- NaO3 (Imm2, Z = 2, diffraction): unit-cell volume (measured) 107 Å³
- MgCo2O4 (spinel, Fd-3m, 56 atoms per cell): unit-cell volume (measured) 533 Å³
- AsI3F6 (P-1, 20 atoms per cell, diffraction): unit-cell volume (measured) 482 Å³
- Ti6Si7Ni16 (Fm-3m, 116 atoms per cell, powder X-ray diffraction): unit-cell volume (measured) 1430 Å³
- LuAl3 (Pm-3m, 4 atoms per cell, powder, X-ray diffraction): unit-cell volume (measured) 74 Å³
- Li3Hg (BiF3 type (D03), Fm-3m, Z = 4): unit-cell volume (measured) 282 Å³
- Ga3Y5 (Si3Mn5 type, P63/mcm, Z = 2): unit-cell volume (measured) 411 Å³
- NbN (δ, cubic, Fm-3m, 8 atoms per cell): unit-cell volume (measured) 85 Å³
- UCoO4 (Imma, 24 atoms per cell): unit-cell volume (measured) 294 Å³
- TiZrF6 (Fm-3m, 32 atoms per cell, diffraction): unit-cell volume (measured) 553 Å³
- Li2Pt (P6/mmm, 3 atoms per cell, diffraction): unit-cell volume (measured) 41 Å³
- CaSc2O4 (Pnma, Z = 4, diffraction): unit-cell volume (measured) 330 Å³
- FeSe (tetragonal, LiOH type, P4/nmm, 4 atoms per cell, Fe-rich, 43.8 at.% Se): unit-cell volume (measured) 79 Å³
- Ru2Th (Fd-3m, 24 atoms per cell): unit-cell volume (measured) 448 Å³
- CsCl (CsCl type, Pm-3m, 2 atoms per cell, 298 K): unit-cell volume (measured) 69 Å³
- Tl4CdI6 (Tl4HgBr6 type, P4/mnc, Z = 2): unit-cell volume (measured) 817 Å³
- Cs2PoBr6 (Fm-3m, 36 atoms per cell, diffraction): unit-cell volume (measured) 1330 Å³
- C (Fd-3m, 8 atoms per cell, 293 K, diffraction): unit-cell volume (measured) 45 Å³
- TlSbO3 (R-3, hexagonal axes, 30 atoms per cell, powder, X-ray diffraction): unit-cell volume (measured) 526 Å³
- NdMg (Pm-3m, 2 atoms per cell, diffraction): unit-cell volume (measured) 58 Å³
- LiF (cubic, Fm-3m, 8 atoms per cell, 298 K): unit-cell volume (measured) 65 Å³
- CoSbS (orthorhombic Pbca, Pbca, 24 atoms per cell, synchrotron powder XRD refinement): unit-cell volume (measured) 405 Å³
- CaPtPb (Pnma, 12 atoms per cell, powder X-ray diffraction): unit-cell volume (measured) 277 Å³
- ErSb (Fm-3m, Z = 4, polycrystal, powder X-ray diffraction): unit-cell volume (measured) 229 Å³